r²SCAN run on Sr3Ir2Ga2 (space group Pbcm) finished: states at the Fermi level per eV per atom of its element (Sr 4d) = 0.23, states at the Fermi level per eV per atom of its element (Ir 5d) = 0.31, states at the Fermi level per eV per atom of its element (Ga 4s) = 0.024, states at the Fermi level per eV per atom of its element (Ga 4p) = 0.49
r2SCAN+rVV10 run on In2ZrSe3 (space group P21/m) finished: shear modulus = 12 GPa, Young's modulus = 30 GPa
r2SCAN+rVV10 run on Ca2AsI (space group #166) finished: surface energy of the lowest termination of the easiest face = 0.46 J/m²
GFN1-xTB (tight binding) run on SiC (space group P42/mnm), +0.8% biaxial strain in the (001) plane finished: volume = 12 Å³ per atom [experiment: unstrained SiC (R3m): volume 10.35 Å³/atom (diffraction)]
r2SCANh run on Ba2SmInSe5 (space group #36), r2SCAN+rVV10 optimized structure (remark: 4f levels left out) finished: computed band gap = 2.1 eV
PBEsol run on MgHfN2 (space group R-3m) finished: bulk modulus = 197 GPa
r²SCAN run on PtAu5Zn6 (space group #71) finished: states at the Fermi level per eV per atom of its element (Pt 5d) = 0.22, states at the Fermi level per eV per atom of its element (Au 5d) = 0.057, states at the Fermi level per eV per atom of its element (Zn 3d) = 0.005
r2SCAN with HSE06 band edges run on CuGeAsS (space group #160), nitrogen dopant on a sulfur site (NS) finished: transition level above valence band (0/-1) = 0.07 eV, transition level below conduction band (0/-1) = 0.32 eV